Computed values

Compound & Symmetry & Case & Theory & Remark & Result & experiment \\
\hline
R-3m Bi2Te3(0001) on Pnma CaTiO3(010) & - & - & r2SCAN+rVV10 with HSE06 band edges & - & VBO (Bi2Te3 − CaTiO3) 0.239 eV; CBO (Bi2Te3 − CaTiO3) -3.43 eV & - \\
tetragonal La2RuCu3Ga4 & #115 & - & DFT (r2SCAN) & - & bandwidth of hyperbolic dispersion 0.00 eV; mean interband ε″ (800–2500 nm) 45 & - \\
Ba3Pt/SiO2 & - & - & DFT (r2SCAN) & a learned potential made the glass & effective work function 2.69 eV; electrode work function (WF) after interface cleavage 2.30 eV & - \\
hexagonal Zr3Ni2AuZn3 & #189 & - & DFT (r2SCAN) & - & average Zr Bader charge 1.58 e; average Ni Bader charge -1.34 e; average Au Bader charge -1.29 e; average Zn Bader charge -0.25 e & - \\
cubic TiPtCuZn & #216 & - & DFT (r2SCAN) & - & density of electronic states at ε_F 0.70 per eV per atom & - \\
orthorhombic Ba(BF4)F & #31 & - & DFT (r2SCAN) & signs depend on the cell's orientation & electro-optical coefficient r33 -0.47 pm/V; electro-optical coefficient r51 0.41 pm/V; electro-optical coefficient r13 0.24 pm/V; electro-optical coefficient r23 -0.15 pm/V; electro-optical coefficient r42 0.11 pm/V & - \\
tetragonal LaScMg6 & #123 & - & DFT (r2SCAN) & - & real part ε_1 of the complex permittivity for 633 nm light -6.1; ε_2 at 633 nm 16 & - \\
Hf3Zr2S8Te2 & - & isolated sheet & HISS & - & electron affinity 4.90 eV & - \\
rhombohedral La3Rh7Ge2 & #166 & - & DFT (r2SCAN) & - & La-5d N(E_F) per eV per La atom 0.61; La-4f N(E_F) per eV per La atom 0.076; Rh-4d N(E_F) per eV per Rh atom 0.82; Ge-4s N(E_F) per eV per Ge atom 0.043; Ge-4p N(E_F) per eV per Ge atom 0.51 & - \\
C8H8CoN4O2S2 & P21/c & - & r2SCAN+rVV10 & - & rate of change of the band gap with pressure -16.0 meV/GPa; calculated volume deformation potential of the band gap a_V 0.27 eV; calculated logarithmic volume derivative of the minimum direct bandgap 0.27 eV; relative change in magnetic moment per unit volumetric strain, (dM/M)/(dV/V) -0.03; inverse volume compressibility 17.1 GPa & - \\
HgZnSe2 & Cm & - & r2SCAN+rVV10 shifted to the HSE06 gap & - & calculated absorption edge offset above E_g 0.09 eV; direct absorption onset at α = 10 μm⁻¹ 2.35 eV; α_direct at λ = 589 nm 8.1 per μm; maximum theoretical PV efficiency for a 0.5-micrometer-thick absorber (direct absorption only) 27.5 % & - \\
tetragonal Dy2Mo2O7 & #88 & - & r2SCAN+U & - & average volume per atom 12.4 Å3/atom & - \\
monoclinic Na4EuSi2Se6 & #5 & - & hybrid DFT (HSE06) & - & calculated E_gap 2.61 eV & - \\
tetragonal BaCdSbF & #129 & - & r2SCAN+rVV10 & - & principal EFG component V_zz at the Sb site 3.11 ×10²¹ V/m²; asymmetry parameter η of the Sb EFG tensor 0.00; absolute value of the nuclear quadrupole coupling constant of antimony 40.9 MHz; highest nuclear quadrupole resonance frequency of antimony 12.3 MHz; principal EFG component V_zz at the F site -0.64 ×10²¹ V/m²; asymmetry parameter η of the F EFG tensor 0.00 & - \\
rhombohedral Y2AuAl6Ge4 & #166 & - & DFT (r2SCAN) & - & incompressibility 87 GPa & - \\
tetragonal LaTa2Ir2 & #139 & - & DFT (r2SCAN) & - & stiffness matrix element C11 266 GPa; stiffness matrix element C12 130 GPa; stiffness matrix element C13 116 GPa; stiffness matrix element C33 200 GPa; stiffness matrix element C44 52.5 GPa; stiffness matrix element C66 71.7 GPa & - \\
monoclinic KSbS2 & #15 & - & hybrid DFT (HSE06) & - & calculated E_gap 2.30 eV & band gap = 1.67 eV (polycrystal, 300 K, database entry flagged as not calculated) \\
Sr3AlSb3 & Cmce & interstitial Al & r2SCAN+rVV10 with HSE06 band edges & - & zero-phonon transition energy for electron capture by the q = +2 defect 0.58 eV; reorganization energy for electron capture by the q = +2 defect 0.34 eV & - \\
tetragonal Ti4CoCu & #123 & - & DFT (r2SCAN) & - & mean interband ε″ (800–2500 nm) 41 & - \\
tetragonal V8Ru & #139 & - & DFT (r2SCAN) & - & imaginary dielectric function ε_2 (interband only) at 0.5 eV 61; imaginary dielectric function ε_2 (interband only) at 0.75 eV 31; imaginary dielectric function ε_2 (interband only) at 1 eV 24; imaginary dielectric function ε_2 (interband only) at 1.25 eV 24; imaginary dielectric function ε_2 (interband only) at 1.5 eV 25; imaginary dielectric function ε_2 (interband only) at 2 eV 32 & - \\
(0001) trigonal Tl2TiF6 surface & #164 & outermost layer Tl, subsurface 3 F, from the bulk band edges & hybrid DFT (HSE06) & - & surface electron affinity 2.87 eV & - \\
orthorhombic UWB4 & #65 & - & DFT (r2SCAN) & doubtful & average volume per atom 10.6 Å3/atom & - \\
cubic CuS2(100) on top of monoclinic Al2O3(100) & - & - & r2SCAN+rVV10 & - & shortest distance across the interface 2.76 angstrom; potential step due to the interface dipole -0.39 eV & - \\
amorphous 19Nb2O5–8.3ZrO2–72.6TeO2 (mol%) & - & - & r2SCAN with HSE06's shift & a learned potential made the glass & calculated Tauc optical gap 3.59 eV; index of refraction (n) for 633 nm light 2.166 & - \\
Ca2HfO4 & Pbca & - & DFT (r2SCAN) & - & calculated minimum vertical gap between the valence and conduction bands 5.04 eV; bandgap calculated with spin–orbit coupling (SOC) 4.93 eV & - \\
trigonal HgCd4Se5 & #156 & Se vacancy (V_Se), Wyckoff position 1b at (1/3, 2/3, 0.17) & r2SCAN+rVV10 with HSE06 band edges & further charges may be stable & (2+/0) transition level above the valence band 0.37 eV; (2+/0) transition level below the conduction band 0.57 eV & - \\
CaPt2In3 & Pn-3m & - & DFT (r2SCAN) & - & principal EFG component V_zz at the Ca site 0.00 ×10²¹ V/m²; principal EFG component V_zz at the In site -4.63 ×10²¹ V/m²; asymmetry parameter η of the In EFG tensor 0.00; absolute value of the nuclear quadrupole coupling constant of indium 86.5 MHz; highest nuclear quadrupole resonance frequency of indium 14.4 MHz & - \\
Fm-3m Cu(110) on Cmc21 Sr2Nb2O7(010) & - & - & r2SCAN+rVV10 with HSE06 band edges & this method failed a lab check: a barrier's change between two metals on one substrate & E_c − E_F at the interface 0.121 eV; E_F − E_v at the interface 3.93 eV & - \\
monoclinic tritin octafluoride (Sn3F8) & #14 & H interstitial (H_i), growth conditions giving the lowest defect formation energy & r2SCAN+rVV10 with HSE06 band edges & - & energy of formation for net charge +1 with the electron chemical potential at the VBM -0.72 eV; energy of formation for net charge 0 with the electron chemical potential at the VBM 2.40 eV; energy of formation for net charge -1 with the electron chemical potential at the VBM 4.25 eV & - \\
tetragonal LiMg6GaO8 & #123 & - & DFT (r2SCAN) & - & incompressibility 163 GPa & - \\
triclinic LaSe2F & #2 & - & DFT (r2SCAN) & - & B/G ratio 2.22; longitudinal acoustic velocity 3.72 km/s; transverse acoustic velocity 1.97 km/s; mean sound speed 2.21 km/s; Debye temperature (Θ_D) 228 K; minimum phonon thermal conductivity 0.51 W/m·K & - \\
triclinic Ge5Si11 & #1 & - & DFT (r2SCAN) & signs depend on the cell's orientation & piezoelectric strain constant d11 0.0 pC/N; piezoelectric strain constant d12 0.0 pC/N; piezoelectric strain constant d13 0.0 pC/N; piezoelectric strain constant d14 0.0 pC/N; piezoelectric strain constant d15 0.0 pC/N; piezoelectric strain constant d16 0.0 pC/N & - \\